Laboratory data

In the laboratory, Cs3GeSe3 (C2/c, Z = 8, 293 K, diffraction) shows a volume of the unit cell of 2104 Å³.

In the laboratory, ZnIn2S4 (R3m, hexagonal axes, Z = 6, diffraction) shows a volume of the unit cell of 961.8 Å³.

According to lab measurements, Sb2Te3 (tetradymite type, R-3m, hexagonal axes, Z = 3) has a volume of the unit cell of 479.5 Å³.

According to lab measurements, Li2BaPb (Pmmn, 8 atoms per cell, 295 K, X-ray diffraction) has a volume of the unit cell of 229.7 Å³.

According to lab measurements, Na2SrSnS4 (R3c, hexagonal axes, 144 atoms per cell, 296 K, diffraction) has a volume of the unit cell of 3501 Å³.

According to lab measurements, Zn2TiO4 (spinel, Fd-3m, Z = 8, single crystal, 298 K) has a volume of the unit cell of 607.5 Å³.

In the laboratory, LaOF (γ, PbFCl type, P4/nmm, Z = 2) shows a volume of the unit cell of 97.94 Å³.

In the laboratory, YN (B1, Fm-3m, Z = 4) shows a volume of the unit cell of 117.2 Å³.

According to lab measurements, PdO (tetragonal, P42/mmc, 4 atoms per cell, 1023 K) has a volume of the unit cell of 50.39 Å³.

In the laboratory, Eu3GaP3 (Cmce, 56 atoms per cell, diffraction) shows a volume of the unit cell of 1442 Å³.

In the laboratory, Dy2Mn2O7 (Fd-3m, Z = 8) shows a volume of the unit cell of 978.9 Å³.

In the laboratory, AlF3 (D0_14, R-3c, hexagonal axes, Z = 6) shows a volume of the unit cell of 261.6 Å³.